DFT results

crystal & symmetry & theory & remark & result & experiment \\
\hline
Ga2RuO5 & Pc & r²SCAN & - & crystallographic density D$_{x}$ 6.68 g/cm³; decomposition energy (negative if stable) 39 meV/atom; crystal binding energy relative to isolated atoms 4.99 eV atom⁻¹ & - \\
CuAu-ordered copper indium sulfide & - & r²SCAN & - & crystallographic density D$_{x}$ 4.745 g/cm³; average nearest-neighbor distance 2.357 Å; a-axis length 3.932 Å; lattice parameter c 5.489 Å; average nearest-neighbor distance at the 4-coordinate In site 2.488 Å & a = 3.932, c = 5.498 Å (single crystal, single-crystal X-ray diffraction); CuInS2 (chalcopyrite, I-42d): density 4.75 g/cm³ \\
Sn$_{2}$MgCe & No. 121 & r²SCAN & - & crystallographic density D$_{x}$ 6.25 g/cm³ & - \\
TiGaBa$_{3}$N$_{4}$ & No. 15 & r²SCAN & - & crystallographic density D$_{x}$ 5.36 g/cm³; decomposition energy (negative if stable) 22 meV/atom; crystal binding energy relative to isolated atoms 4.70 eV atom⁻¹ & - \\
glassy (ZrO$_{2}$)$_{0.4}$(HfO$_{2}$)$_{0.286}$(La$_{2}$O$_{3}$)$_{0.143}$(TiO$_{2}$)$_{0.171}$ & - & r2SCAN+rVV10 & a learned potential made the glass & mass density ρ$_{m}$ 6.40 g/cm³ & - \\
Cu$_{2}$NS$_{4}$ & No. 12 & r2SCAN+rVV10 & - & crystallographic density D$_{x}$ 3.71 g/cm³; decomposition energy (negative if stable) 64 meV/atom; crystal binding energy relative to isolated atoms 3.75 eV atom⁻¹; total density of states (TDOS) at E$_{F}$ 0.33 per eV per atom & - \\
AlInCdS$_{4}$ & No. 74 & r2SCAN+rVV10 & - & crystallographic density D$_{x}$ 4.28 g/cm³; crystal binding energy relative to isolated atoms 3.76 eV atom⁻¹ & - \\
glassy Ga$_{9}$Ge$_{37}$Se$_{54}$ (at.%) & - & a learned potential & - & dens. 4.667 g/cm³; number density (ρ$_{N}$) 37.08 atoms/nm³; mean coordination number ⟨r⟩ 3.023 & - \\
Al$_{20}$Fe$_{18}$Si & No. 10 & r²SCAN & - & crystallographic density D$_{x}$ 5.10 g/cm³; crystal binding energy relative to isolated atoms 4.32 eV atom⁻¹; total density of states (TDOS) at E$_{F}$ 0.45 per eV per atom & - \\
CuPd$_{3}$Ni$_{2}$ & No. 123 & r²SCAN & - & crystallographic density D$_{x}$ 10.6 g/cm³ & - \\
Nb5S6F6 & C2/c & r2SCAN+rVV10 & - & crystallographic density D$_{x}$ 4.30 g/cm³; decomposition energy (negative if stable) 99 meV/atom; crystal binding energy relative to isolated atoms 5.49 eV atom⁻¹; total density of states (TDOS) at E$_{F}$ 0.38 per eV per atom & - \\
Al$_{27}$Co$_{6}$La$_{2}$ & No. 166 & r²SCAN & - & crystallographic density D$_{x}$ 3.69 g/cm³; decomposition energy (negative if stable) 18 meV/atom; crystal binding energy relative to isolated atoms 4.16 eV atom⁻¹; total density of states (TDOS) at E$_{F}$ 0.15 per eV per atom & - \\
YNiO3 & R-3c & GGA-PBEsol & - & crystallographic density D$_{x}$ 6.395 g/cm³; average nearest-neighbor distance 1.971 Å; a-axis length 5.356 Å; lattice parameter c 12.27 Å; average nearest-neighbor distance at the 9-coordinate Y site 2.477 Å & - \\
ZrDy$_{14}$CaSe$_{6}$S$_{18}$ & No. 5 & r²SCAN & - & crystallographic density D$_{x}$ 5.38 g/cm³; decomposition energy (negative if stable) 46 meV/atom & - \\
ordered Ga$_{0.8}$Al$_{0.2}$Sb & No. 160 & r2SCAN+rVV10 & - & crystallographic density D$_{x}$ 5.31 g/cm³; decomposition energy (negative if stable) 1 meV/atom; crystal binding energy relative to isolated atoms 3.20 eV atom⁻¹ & - \\
glassy Si$_{0.73}$Al$_{0.22}$Ti$_{0.05}$O$_{1.282}$N$_{0.405}$ & - & a learned potential & - & dens. 2.617 g/cm³; number density (ρ$_{N}$) 76.975 atoms/nm³; mean coordination of the cations 4.078 & - \\